Simulation summary

SnRuIrO$_{6}$ in P4$_{2}$nm, No. 102 was studied in r2SCAN meta-GGA, where its energy above the convex hull equals 66 meV/atom, its E$_{coh}$ equals 5.03 eV/atom, its density equals 8.42 g/cm³ and its ΔE$_{f}$ with SOC equals -1.290 eV/atom. Within r2SCAN meta-GGA, Y$_{2}$PdPt$_{3}$Al$_{4}$ in P$\bar{4}$m2, No. 115 is found to have a width of the hyperbolic region of 0.00 eV and an average interband ε₂ between 800 and 2500 nm of 39. VRh4Zn2Sn in P4/mmm was studied in r2SCAN meta-GGA (remark: metallic, and in good metals electrons carry most of the heat), where its B/G equals 2.56, its speed of sound (longitudinal) equals 5.41 km/s, its transverse sound velocity equals 2.74 km/s, its average elastic wave velocity v$_{m}$ equals 3.07 km/s, its Debye temp. equals 377 K and its κ$_{min}$ equals 1.0 W/m·K. Within r2SCAN+rVV10, the cubic RuAl(110)/α-AlAsO$_{4}$(01$\bar{1}$2) interface (remark: this method failed a lab check: work of separation) is found to have a work of separation of 1.69 J/m^2. SrSi$_{2}$ in P$\bar{3}$m1, No. 164 was studied in r2SCAN meta-GGA, where its average volume per atom equals 23.5 Å³/atom. Experiment gives SrSi2 (P4332) a volume of 23.26 Å³/atom (diffraction). LaScTe2 in R-3m was studied in r2SCAN+rVV10, where its reflectivity (450 nm) equals 20 %, its reflectivity (550 nm) equals 13 %, its reflectivity (633 nm) equals 24 % and its reflectivity (650 nm) equals 27 %. CsAg$_{2}$P in I4$_{1}$/amd, No. 141 was studied in HSE06 hybrid DFT (remark: doubtful: it includes the strain energy of another functional's geometry), where its formation energy per atom equals -0.21 eV/atom. An O self-interstitial in stibiocolumbite (NbSbO$_{4}$) was studied in r2SCAN with HSE06 band edges (remark: further charges may be stable), where its ε(2+/0) − E$_{v}$ equals 0.90 eV, its E$_{c}$ − ε(2+/0) equals 2.83 eV, its ε(0/2−) − E$_{v}$ equals 1.95 eV and its E$_{c}$ − ε(0/2−) equals 1.77 eV. Within r2SCAN+rVV10, the TaN(10$\bar{1}$1) (ε-TaN structure)–Tl(0001) interface is found to have a work of separation of 1.45 J/m^2, a work of adhesion (capped at twice the metal surface energy) of 0.94 J/m^2, a contact angle θ of 0 degrees and a separation between the metal and substrate slabs of 2.06 Å. Ta4WMo5 in P4/mmm was studied in r2SCAN meta-GGA, where its PDOS(E$_{F}$) of tantalum 5d orbitals per eV per atom of Ta equals 0.30, its PDOS(E$_{F}$) of tungsten 5d orbitals per eV per atom of W equals 0.21 and its PDOS(E$_{F}$) of molybdenum 4d orbitals per eV per atom of Mo equals 0.46. Al$_{2}$GeSe in I$\bar{4}$2d, No. 122 was studied in HSE06+D3, where its computed band gap E$_{g}$ equals 1.74 eV. Al5PSb4 in I-4 (-2.4% biaxial strain in the (001) plane) was studied in r2SCAN meta-GGA, where its unit-cell edge length a equals 9.306 Å, its cell parameter along the c axis equals 6.170 Å, its density equals 4.058 g/cm³, its mean NN distance equals 2.510 Å, its minimum first-shell distance around Al equals 2.382 Å and its maximum distance from Al to its first-shell neighbors equals 2.659 Å. The (102) surface of Pd2AgHg in P4/mmm was studied in r2SCAN meta-GGA, where its workfunction equals 4.61 eV. Within HSE06 hybrid DFT, Ti on Al's site in amorphous LaAlO3 (mean over sites) (remark: this method failed its lab check; a learned potential made the glass) is found to have a defect U_eff, charge state 0 of 1.23 eV. Within r2SCAN+rVV10, Sr$_{4}$Bi$_{2}$O in I4mm, No. 107 is found to have a Sr–O nearest-neighbor distance of 2.50 Å and a Sr–Bi nearest-neighbor distance of 3.33 Å. Within r2SCAN meta-GGA, La2NiRu in P21/m is found to have a DOS at E$_{F}$ of 0.38 per eV per atom. SmPdSn in Pnma was studied in r2SCAN meta-GGA, where its real part ε$_{1}$ of the complex permittivity for 633 nm light equals 1.3 and its imaginary relative permittivity (2nk) at 633 nm equals 13. Within WC, LaAg$_{2}$Al$_{3}$ in P6/mmm, No. 191 is found to have a computed band gap E$_{g}$ of 0.00 eV. Within r2SCAN+rVV10, Ba3MgGa in Cmcm is found to have a stiffness coefficient c$_{11}$ of 35.0 GPa, a stiffness coefficient c$_{12}$ of 9.1 GPa, a stiffness coefficient c$_{22}$ of 22.1 GPa and a stiffness coefficient c$_{23}$ of 9.1 GPa. Within r2SCAN meta-GGA, As$_{7}$TeO$_{20}$ in C2, No. 5 is found to have a density of 4.40 g/cm³, a signed distance to the hull of all other phases (positive above) of 34 meV/atom and an E$_{coh}$ of 3.94 eV/atom. InIrSe$_{3}$ in C2/m, No. 12 was studied in r2SCAN meta-GGA, where its m$_{e}$* equals 0.30 m0. CaNiZnAl$_{2}$ in I4mm, No. 107 (on the lattice of SrNiZnAl2) was studied in HISS, where its computed band gap E$_{g}$ equals 0.00 eV. FeAl$_{6}$Ge$_{2}$ in P$\bar{6}$2m, No. 189 was studied in r2SCAN meta-GGA, where its stiffness coefficient c$_{11}$ equals 179 GPa, its stiffness coefficient c$_{12}$ equals 78.9 GPa, its stiffness coefficient c$_{13}$ equals 41.7 GPa, its stiffness coefficient c$_{33}$ equals 161 GPa and its stiffness coefficient c$_{44}$ equals 51.4 GPa. Within r2SCAN meta-GGA, the PtBi$_{2}$/4H-SiC(0001) metal-semiconductor junction is found to have an interface energy per unit area of 1.41 J/m^2.